crystal	symmetry	experiment	functional	volume [A^3/atom]
lithium azide (LiN3)	C2/m	-	HSE	11.0
Nb₄O₅I₁₀	C2	-	HSE06+D3	28.8
tetragonal GeS2	I-42d	volume = 22.88 Å³/atom (diffraction)	rSCAN	24.0
LaSn₂Pb	P4/mmm	-	PET-OMAD-S (machine-learned potential)	27.6